{"formula": "Ga₃Rh₂La", "sg": "P6/mmm, no. 191", "xc": "r2SCAN meta-GGA", "shear modulus G [GPa]": 29.6, "Young's modulus [GPa]": 82.4, "Poisson ratio (ν)": 0.39, "density ρ [g cm⁻³]": 8.57, "bulk modulus B [GPa]": 124, "universal anisotropy index (5G_V/GR + KV/KR − 6)": 1.5}
{"formula": "Ge₄SiSe₆", "sg": "Cc, no. 9", "xc": "r2SCAN + spin-orbit coupling", "spin splitting of the valence band [meV]": 62, "conduction band spin-splitting energy [meV]": 68}
{"formula": "VGa₂Cl₈", "sg": "C2/c, no. 15", "xc": "r2SCAN+U+rVV10", "splitting between the top valence band and the next same-spin band [eV]": 0.03}
{"formula": "1L-SnSe/Ga(010)", "xc": "r2SCAN+rVV10 with HSE06 band edges", "remark": "the sheet didn't stay whole; this method failed a lab check: a barrier's change between two contacts, against spectra", "Schottky barrier Φn [eV]": 0.695, "Schottky barrier Φp [eV]": 0.850}
{"formula": "stannite CZTS", "case": "uniaxially strained by +2.25% along [100], zero transverse strain", "xc": "PET-OMat-S (machine-learned potential)", "remark": "without LO-TO splitting", "highest phonon wavenumber at q = 0 (without LO–TO splitting) [cm-1]": 316, "experiment": "unstrained Cu2ZnSnS4 (I-4): highest zone-centre phonon = 352 cm⁻¹ (single crystal, polarised Raman scattering)"}
{"formula": "GaSF", "sg": "P3m1", "xc": "r2SCAN+rVV10 shifted to the HSE06 gap", "direct optical absorption onset E_onset at 1 μm⁻¹ [eV]": 4.56, "calculated offset of the absorption onset above the band gap [eV]": 0.01, "direct optical absorption onset E_onset at 10 μm⁻¹ [eV]": 5.02, "optical absorption coefficient for vertical transitions at a wavelength of 589 nm [per μm]": 0.00, "photovoltaic efficiency limit of a 0.5 μm film from direct optical transitions [%]": 0.0}
{"formula": "Eu2Si", "sg": "Pnma", "xc": "r2SCAN meta-GGA", "interband ε2 at 3 eV": 11, "interband ε2 at 5 eV": 6.2}
{"formula": "Mn₂Cr₆V", "sg": "C2/m, no. 12", "xc": "r2SCAN meta-GGA", "DOS at EF [per eV per atom]": 0.62}
{"formula": "Co₄TiGe₃", "sg": "I4/mmm, no. 139", "case": "biaxially strained by -2.4% in the (001) plane", "xc": "DFT (PBEsol)", "strain perpendicular to the (001) plane [%]": 4.788}
{"formula": "K₂TeO₄ (potassium tellurate)", "sg": "I4̄2m, no. 121", "xc": "r2SCAN+D3(BJ)-ATM", "lowest q = 0 optical phonon frequency ν_opt (minus sign if imaginary) [cm-1]": 62.84, "direction-averaged optical dielectric constant": 2.046, "direction-averaged n(0)": 1.430, "birefringence Δn (ne − no)": -0.008}
{"formula": "Sr3PtAu", "sg": "P21/c", "xc": "r2SCAN meta-GGA", "Sr-4d N(EF) per eV per Sr atom": 0.51, "Pt-5d N(EF) per eV per Pt atom": 0.10, "Au-5d N(EF) per eV per Au atom": 0.030}
{"formula": "ZnMg₃O₄", "sg": "Pmmm, no. 47", "case": "vacant Zn site", "xc": "r2SCAN with HSE06 band edges", "remark": "further charges may be stable", "N_unpaired (q = -1)": 1, "N_unpaired (q = -2)": 0.00}
{"formula": "Y2Pd6Sb3", "sg": "P-62m", "xc": "r2SCAN meta-GGA", "shear modulus G [GPa]": 24.4, "Young's modulus [GPa]": 67.9, "Poisson ratio (ν)": 0.39, "density ρ [g cm⁻³]": 8.67, "bulk modulus B [GPa]": 105, "universal anisotropy index (5G_V/GR + KV/KR − 6)": 0.48}
{"formula": "amorphous SiO₂/largely crystalline HfO₂ with a mixed oxide layer of 75% Tb and 25% Ca", "xc": "r2SCAN meta-GGA", "remark": "a learned potential made the glass", "threshold-voltage change (ΔVTH) [V]": -0.544, "added stack thickness Δt [Å]": 2.446, "per-cation energy referenced to the corresponding crystalline oxide [eV]": -0.247}
{"formula": "Rh₄ThB₄", "sg": "P4₂/nmc, no. 137", "case": "(100) surface plane, top layer a half-occupied layer of Rh, then B", "xc": "r2SCAN meta-GGA", "isotropic surface stress f (tensile positive) [N/m]": 1.5}
{"formula": "AlAuPt₂", "sg": "P4/mmm, no. 123", "case": "(101) surface plane, top layer Pt, then Al", "xc": "r2SCAN meta-GGA", "work function φ [eV]": 4.7}